Calculated properties

compound	space group	system	method	remark	result	measured
Ta4N5	#87	-	hybrid DFT (HSE06)	-	calculated band gap 0.00 eV	-
LaPa7O19	#160	temperature: 300	Boltzmann equation in r²SCAN	-	direction-averaged lattice contribution to the thermal conductivity at 300 K from Boltzmann transport theory at the r2SCAN level 4.77 W/(m·K); lattice thermal conductivity along the least conductive direction at 300 K (r2SCAN) 3.24 W/(m·K); ratio of the largest to the smallest principal lattice thermal conductivity at 300 K calculated with r2SCAN 1.7; mode-averaged phonon linewidth normalized by frequency at 300 K with the r2SCAN meta-GGA 2.8 %; off-diagonal share of the lattice thermal conductivity at 300 K from r2SCAN Boltzmann transport 18.27 %	-
Sr6BiAl(BO3)6	R-3	-	DFT (r2SCAN)	-	r.m.s. amplitude of thermal vibration of Sr along the c-axis at T = 298 K 0.087 Å; rms displacement of Sr perpendicular to c at 298 K 0.087 Å; r.m.s. amplitude of thermal vibration of Bi along the c-axis at T = 298 K 0.071 Å; rms displacement of Bi perpendicular to c at 298 K 0.081 Å; r.m.s. amplitude of thermal vibration of Al along the c-axis at T = 298 K 0.066 Å; rms displacement of Al perpendicular to c at 298 K 0.072 Å	-
Ba4Li3AgSb4	#44	-	DFT-PBEsol	-	incompressibility 36 GPa	-
TiPdGe	#187	-	PET-OMat-S (machine-learned potential)	-	volume 15.6 Å³/atom	TiPdGe (P-62m): volume = 15.52 Å³/atom (293 K, diffraction)
Li4CoGa2	#166	-	DFT (r2SCAN)	-	largest atom-resolved magnetic moment 1.42 μ_B; magnetisation μ_0M 0.00 T; spin polarization ratio at the Fermi energy (absolute value) 0.00 %; magnetic energy difference ΔE = E_other − E_FM (lowest-energy other order) -7 meV per magnetic atom	-
B3 BeS	-	-	r²SCAN+rVV10	-	volume 14.4 Å³/atom	-
Ba2YS3	#12	-	r²SCAN+rVV10	-	resistivity × MFP, worst axis 30.5 ×10⁻¹⁶ Ω m²	-
glassy Al2O3	-	cobalt interstitial, mean over sites	hybrid DFT (HSE06)	this method missed its lab check; a learned potential made the glass	vertical level position in the gap measured from E_V, charge change 0 to +1 2.80 eV; vertical CTL (0 → +1) depth from the CBM 2.66 eV	-
Ca2Rh3As	R-3m	+1% biaxial strain in the (0001) plane	PET-OMAD-S (machine-learned potential)	-	lowest Γ-point phonon frequency excluding acoustic modes (imaginary reported as negative) 96.05 cm^-1	-
Ag7O8(NO3)	Fmm2	-	hybrid DFT (HSE06)	-	calculated band gap 0.00 eV	-
CePdAs	P63/mmc	(10-10) surface, ending in PdAs over 2 Ce	DFT (r2SCAN)	-	local magnetic moment of the topmost Ce atoms 1.00 μ_B	-
(30-32)-oriented Zr2TaB6 surface	#191	-	DFT (r2SCAN)	-	E_vac − E_F 4.02 eV	-
Li2NiO3	#12	-	r²SCAN+U	-	electron density-of-states effective mass 3.1 m_e; effective density of states for electrons at T = 300 K 1.4e+20 per cm³; energy separation between the two lowest conduction bands 0.06 eV; m_h 2.6 m_e; m*_DOS,h 4.2 m_e; valence band effective density of states N_v at 300 K 2.2e+20 per cm³	-
La2MgCu4Al3	P-4m2	-	DFT (r2SCAN)	-	DOS(E_F) 0.67 per eV per atom	-
Ti4CrCN4	#12	neutral vacancy on the titanium sublattice (next to 2 C and 4 N), 30-atom cell	hybrid DFT (HSE06)	not the ground state	spin polarisation near the Fermi level -9.29 %; net magnetic moment of the simulation cell (spin only) 6.625 μ_B; largest local spin magnetic moment μ_spin 2.514 μ_B	-